First-principles data

[r²SCAN] Ag6Ge2O7 (space group P21): shear modulus = 14.4 GPa, Young's modulus = 40.4 GPa, Poisson ratio = 0.40, density = 6.89 g/cm³, hydrostatic bulk modulus = 66.7 GPa, universal anisotropy index = 1.1
[r²SCAN] Mg4Au3Zn (space group P4/mmm): states at the Fermi level per eV per atom of its element (Au 5d) = 0.045, states at the Fermi level per eV per atom of its element (Zn 3d) = 0.004
[GW (G₀W₀@r2SCAN)] Ba2ScSbO6 (space group Fm-3m): calculated least direct gap = 6.07 eV, quasiparticle weight at valence top = 0.77, quasiparticle weight at conduction bottom = 0.82, calculated band gap with spin-orbit coupling = 6.07 eV, calculated least direct gap with spin-orbit coupling = 6.07 eV [lab value: band gap = 4.2 eV (powder, diffuse reflectance)]
[r²SCAN] Ga8As7N (space group F-43m), arsenic 3d core state, reference: arsenic, in space group 166: binding energy from the Fermi level = 40.48 eV, binding energy shift = -1.22 eV, initial state part of the shift = -1.58 eV, screening part of the shift = 0.36 eV
[r2SCAN+U] Cs4RbNp3O12 (space group I4/mmm): energy above hull = 28 meV/atom, density = 6.95 g/cm³
[G0W0 with spin-orbit coupling] YSbSe3 (space group Pnma): calculated band gap = 1.5 eV
[r²SCAN] BaBiZnF7 (space group P21/c): electrons per atom (filled shells, Ba 5p) = 6.0, band centre from the valence band top (filled shells, Ba 5p) = -9.40 eV, electrons per atom (filled shells, Bi 6s) = 1.9, band centre from the valence band top (filled shells, Bi 6s) = -6.94 eV, electrons per atom (filled shells, Bi 6p) = 1.0, band centre from the valence band top (filled shells, Bi 6p) = -3.81 eV
[r²SCAN] Sr2PdPtZn (space group Imm2): electrons per atom (filled shells, Pd 4d) = 9.6, band centre from the Fermi level (filled shells, Pd 4d) = -2.97 eV, electrons per atom (filled shells, Pt 5d) = 9.4, band centre from the Fermi level (filled shells, Pt 5d) = -3.02 eV, electrons per atom (filled shells, Zn 3d) = 10, band centre from the Fermi level (filled shells, Zn 3d) = -7.34 eV
[r²SCAN] Y3TiPd12 (space group P4/mmm): volume = 17 Å³/atom
[r2SCAN+rVV10] Ba2SrYSe4 (space group P2/m): elastic constant (C11) = 89.1 GPa, elastic constant (C12) = 25.9 GPa, elastic constant (C13) = 38.2 GPa, elastic constant (C22) = 88.1 GPa, elastic constant (C23) = 39.4 GPa, elastic constant (C33) = 84.0 GPa
[r²SCAN] Lu3NbN4 (space group Cmmm): volume = 12 Å³/atom
[HLE17] C12H30I4N2 (space group C2/m), at 1.5 GPa (remark: doubtful): electron effective mass = 3.36 m_e
[GFN1-xTB (tight binding)] Ag8Tl (space group I4/mmm): volume = 20 Å³/atom
[GW (G₀W₀@HSE06)] stannite Cu2ZnGeSe4: quasiparticle weight at valence top = 0.74, quasiparticle weight at conduction bottom = 0.78
[AM05] La2CuSi2 (space group C2/m), Si-site Ga (Ga_Si) (3-fold site), 1/12 substitution (remark: doubtful: it includes the strain energy of another functional's geometry): substitution energy = 0.5 eV
[r2SCAN+rVV10] C6H24Cl6N3Sb (space group P-1), antimony-121 Mössbauer spectra: isomer shift against InSb (Sb) = -7.52 mm/s, quadrupole coupling (Sb) = 7.44 mm/s, field gradient Vzz (Sb) = -17.0 ×10²¹ V/m², field gradient's asymmetry (Sb) = 0.24